Table 3. First ionization potential of some elements
Element	IE (eV)
Tl	6.11
Pm	5.58
Ho	6.02
U	6.19
Mg	7.65
Sm	5.64
Cl	12.97
Se	9.75
No	6.63
Be	9.32